First-principles data

At the r2SCAN level, Ba3Cu2O5 (barium copper oxide) (No. 71) shows a bulk elastic modulus of 98 GPa.

According to GAM, IrPdCuAl intermetallic (No. 216) has a bulk elastic modulus of 174 GPa.

At the MEAM (force field) level, Fe7Ni2 intermetallic (No. 164) shows a bulk elastic modulus of 173 GPa.

According to PBEsol, ordered In0.5Al0.5As0.25Sb0.75 (No. 156) has a bulk elastic modulus of 51 GPa.

According to r2SCAN+rVV10, SnBr4 (tin bromide) (No. 14) has a bulk elastic modulus of 8 GPa.

According to r2SCAN, La4SiO8 (No. 62) has a bulk elastic modulus of 119 GPa.

At the r2SCAN level, CuNb(PO4)2 (P21/m) shows a bulk elastic modulus of 40 GPa.

At the PBEsol level, CsRbHOCl (No. 8) shows a bulk elastic modulus of 16 GPa.

Experimentally, NaCrSi2O6 (C2/c) has a bulk modulus of 134 GPa (with a fitted pressure derivative of 2.0, by high-pressure x-ray diffraction, on a single crystal). According to r2SCAN, NaCrSi2O6 (C2/c) has a bulk elastic modulus of 133 GPa.

According to PBEsol, CaIn2As2 (calcium indium arsenide) (No. 194) has a bulk elastic modulus of 52 GPa.

In experiments on Lu2SiO5 (C2/c), the bulk modulus is 135 GPa. At the r2SCAN level, X1-Lu2SiO5 shows a bulk elastic modulus of 124 GPa.

According to r2SCAN+U+rVV10, CoS2O6F2 (P-3) has a bulk elastic modulus of 24 GPa.

According to r2SCAN+rVV10, Bi8As8O23 (No. 1) has a bulk elastic modulus of 37 GPa.

In experiments on TlBr (Pm-3m), the bulk modulus is 22.47 GPa (CsCl type, single crystal, 293 K, adiabatic, ultrasonic pulse). According to B3LYP, CsCl-type TlBr (Pm-3m) has a bulk elastic modulus of 18 GPa.

At the r2SCAN level, Sr3SmRhO6 (strontium samarium rhodium oxide) (No. 167) shows a bulk elastic modulus of 116 GPa.

According to r2SCAN, Co2AgSn4 intermetallic (No. 166) has a bulk elastic modulus of 96 GPa.

At the r2SCAN+rVV10 level, C32H26Mn2N4O10 (No. 2) shows a bulk elastic modulus of 20 GPa.

At the r2SCAN level, Ba6RhPtAu intermetallic (No. 163) shows a bulk elastic modulus of 20 GPa.

According to r2SCAN, ThNBr (No. 129) has a bulk elastic modulus of 36 GPa.

According to r2SCAN+U, Sr4FePtO8 (Cmmm) has a bulk elastic modulus of 118 GPa.

At the r2SCAN+rVV10 level, SrGe2S2 (No. 164) shows a bulk elastic modulus of 51 GPa.

At the r2SCAN level, Tl2Re3S6 (thallium rhenium sulfide) (No. 15) shows a bulk elastic modulus of 42 GPa.

According to r2SCAN, Sr2PdZn3Ge4 (strontium palladium zinc germanide) (No. 115) has a bulk elastic modulus of 70 GPa.

At the r2SCAN level, AgGaSeS (Cc) shows a bulk elastic modulus of 61 GPa.

According to HSE06, MoRu4Al3 intermetallic (No. 123) has a bulk elastic modulus of 255 GPa.

According to r2SCAN, LaNi2Al intermetallic (No. 194) has a bulk elastic modulus of 87 GPa.

At the r2SCAN+U level, Ag2Mn3(P2O7)2 (No. 2) shows a bulk elastic modulus of 101 GPa.

At the r2SCAN+rVV10 level, C6H4AgN3O3 (No. 2) shows a bulk elastic modulus of 29 GPa.

At the r2SCAN+rVV10 level, P2-NaCoO2 shows a bulk elastic modulus of 164 GPa.

At the HSE06+D3(BJ) level, ordered Al0.75Ga0.25Te0.25Se0.5S0.25 (No. 6) shows a bulk elastic modulus of 35 GPa.

According to r2SCAN, SrAu2Al2 intermetallic (No. 139) has a bulk elastic modulus of 77 GPa.

At the r2SCAN level, Ti4Pd3Al2 intermetallic (No. 12) shows a bulk elastic modulus of 142 GPa.